WO3 (P6/mmm, Z = 3, powder, diffraction) was studied experimentally, and its cell volume equals 179.8 Å³.

Ag2C5O5N3H3 (P21/c, Z = 4, 150 K, diffraction) was studied experimentally, and its cell volume equals 806.3 Å³.